When CaYbAsCl (R3m) is calculated with r2SCAN+rVV10, the total DOS at the Fermi energy calculated with SOC is 0.98 per eV per atom.

When Sr3Ga2SnSi (Imm2) (shear strain of +2.25% between the [001] and [100] directions) is calculated with r2SCAN meta-GGA, the lowest zone-centre optic mode frequency (negative when imaginary) is 58.83 cm⁻¹.

We ran HSE06 hybrid DFT on hexagonal CdS (shear strain of +0.75% between the [0001] and [1-100] directions) and found that its computed lowest direct bandgap is 1.990 eV. Measurements on unstrained CdS (wurtzite, P63mc) find a band gap of 2.5 eV (bulk).

We ran r2SCAN meta-GGA on Sc3AsSe2 (C2/m) and found that its 4p orbital population per Se atom (occupied states) is 4.8 and its DOS-weighted average of E − E_F over occupied Se 4p states is -5.03 eV.

We ran r2SCAN meta-GGA on ZrCoBi (F-43m) (uniaxial strain ε = -2% along [110]) and found that its lowest zone-centre optic mode frequency (negative when imaginary) is 175.0 cm⁻¹, its average κ_L at 300 K is 18.02 W/m-K and its mean κ_lat of the monoisotopic crystal at T = 300 K is 18.41 W/m-K. In the lab, unstrained ZrCoBi (F-43m) shows a thermal conductivity of 9 W/(m K) (polycrystal, 295 K, less the electrons' part).

When BaNi2Ga (P6_3/mmc) is calculated with r2SCAN meta-GGA, the R(450 nm) is 48 %, the R(550 nm) is 48 %, the R(633 nm) is 50 % and the R(650 nm) is 51 %.

When La6RuRh2Ir (R3) is calculated with r2SCAN meta-GGA, the imaginary part of the dielectric constant due to interband transitions at 3 eV is 17 and the imaginary part of the dielectric constant due to interband transitions at 5 eV is 6.9.

We ran r2SCAN+U on β-BiFeO3 (Pnma) and found that its elastic tensor component C11 is 262 GPa, its elastic tensor component C12 is 135 GPa, its elastic tensor component C13 is 135 GPa, its elastic tensor component C22 is 270 GPa, its elastic tensor component C23 is 137 GPa and its elastic tensor component C33 is 281 GPa.

When La6TeSe3S2 (C2/m) is calculated with r2SCAN+rVV10, the bulk resistivity times mean free path along the axis where the product is largest is 23.2 ×10⁻¹⁶ Ω m².

We ran r2SCAN meta-GGA on Mn4GaAl5 (C2/m) and found that its plasma energy is 3.96 eV, its rms Fermi velocity ⟨v_F²⟩^(1/2) is 4.74 ×10⁵ m/s, its ρλ is 16.5 ×10⁻¹⁶ Ω m², its plasma frequency along the direction where it is lowest is 2.80 eV, its ω_p,max is 4.43 eV and its ρ_0λ along the best axis is 13.0 ×10⁻¹⁶ Ω m².

When Sc3As2S (C2/m) is calculated with MS1, the density of states N(E) averaged over approximately E_F ± 0.4 eV is 0.306 states/eV per atom.

When a N atom occupying an O lattice site in scheelite-type SrCrO4 (growth conditions most conducive to defect formation) is calculated with r2SCAN with HSE06 band edges (remark: further charges may be stable), the defect formation energy at mid-gap is 3.80 eV.